At the r²SCAN+rVV10 level, VS₂ in P6₃mc, hexagonal shows a mean Bader basin volume (V) of 8.8 Å³ and a mean Bader basin volume (S) of 22.0 Å³. According to r²SCAN+rVV10, Mo₂VTe₆ in C2/m, monoclinic has a net magnetic moment of 0.00 μB per atom. At the HSE06 level, LaSr₃P₃ (210) in P2₁3, cubic (outermost layer 2 Sr, subsurface P, from the bulk band edges) shows a surface electron affinity of 1.50 eV. According to r2SCAN, CuPt₂Mo (110) in P4/mmm, tetragonal (3.9 Å film) has a calculated band gap of 0.00 eV. At the r²SCAN with HSE06 band edges level, a N_Al center in AlN in Fm-3m, cubic (in the growth that favours it most) shows a formation energy with Fermi level at valence band top (charge +2) of 7.07 eV, a formation energy with Fermi level at valence band top (charge +1) of 7.79 eV, a formation energy with Fermi level at valence band top (charge 0) of 9.09 eV, a formation energy with Fermi level at valence band top (charge -1) of 11.29 eV, a formation energy with Fermi level at valence band top (charge -2) of 12.68 eV and a formation energy with Fermi level at valence band top (charge -3) of 15.69 eV. According to r²SCAN+SOC, a neutral V_Sn center (site 1 of 3) in Sn₆Ta₆La in P6/mmm, hexagonal (26-atom cell, from the pure elements) has a formation energy of 4.09 eV. At the r²SCAN+rVV10 level, NiMgBa in P2₁/m, monoclinic shows a shear modulus of 11 GPa and a Young's modulus of 26 GPa. At the r2SCAN level, Bi₂Pd₄Ca₃As₂ in P-3m1, trigonal shows a states at the Fermi level per eV per atom of its element (Ca 3d) of 0.15, a states at the Fermi level per eV per atom of its element (Pd 4d) of 0.15, a states at the Fermi level per eV per atom of its element (Bi 6s) of 0.016, a states at the Fermi level per eV per atom of its element (Bi 6p) of 0.54, a states at the Fermi level per eV per atom of its element (As 4s) of 0.009 and a states at the Fermi level per eV per atom of its element (As 4p) of 0.22. According to HSE06, Hf₇Ca₂O₁₆ (0001) in R-3, rhombohedral (outermost layer 3 O, subsurface 3 Hf, from the bulk band edges) has a surface ionization energy of 7.26 eV. At the r²SCAN+rVV10 level, C₁₆H₁₄N₄ in P-1, triclinic shows an energy above hull of 183 meV/atom, a cohesive energy of 5.16 eV/atom and a density of 1.40 g/cm³. At the r2SCAN level, V3Cr3As2 in R32 shows a states at the Fermi level per eV per atom of its element (V 3d) of 0.63, a states at the Fermi level per eV per atom of its element (Cr 3d) of 0.78, a states at the Fermi level per eV per atom of its element (As 4s) of 0.009 and a states at the Fermi level per eV per atom of its element (As 4p) of 0.070. According to r²SCAN with HSE06 band edges, a V_O center in Hg₂AsO₄F in C2/c, monoclinic (site 8f at 0.14 0.3 0.36, in equilibrium with the phases into which the crystal would decompose) (remark: further charges may be stable) has a formation energy with Fermi level at valence band top (charge +2) of -1.49 eV and a formation energy with Fermi level at valence band top (charge 0) of 1.21 eV. According to r2SCAN, a neutral v_O center in Ba₂BiV₂O₁₁P in P2₁/c, monoclinic (O-rich) has a formation energy of 4.55 eV. At the r2SCAN level, BaZn2AlSi in I4mm shows an electrons per atom (filled shells, Ba 5p) of 6.0, a band centre from the Fermi level (filled shells, Ba 5p) of -13.22 eV, an electrons per atom (filled shells, Zn 3d) of 10, a band centre from the Fermi level (filled shells, Zn 3d) of -7.35 eV, an electrons per atom (filled shells, Al 3p) of 3.0 and a band centre from the Fermi level (filled shells, Al 3p) of -2.41 eV. At the r2SCAN level, Mg₃TeO₆ in R-3, rhombohedral shows an isochoric specific heat at 298 K of 0.609 J/(g K). Measurements on CuBS2 (I-42d) find a band gap of 3.61 eV (powder, UV-Vis diffuse reflectance). At the HSE06 level, chalcopyrite CuBS₂ shows a calculated least direct gap of 2.74 eV, a density of 4.06 g/cm³ and an energy above competing phases of -47 meV/atom.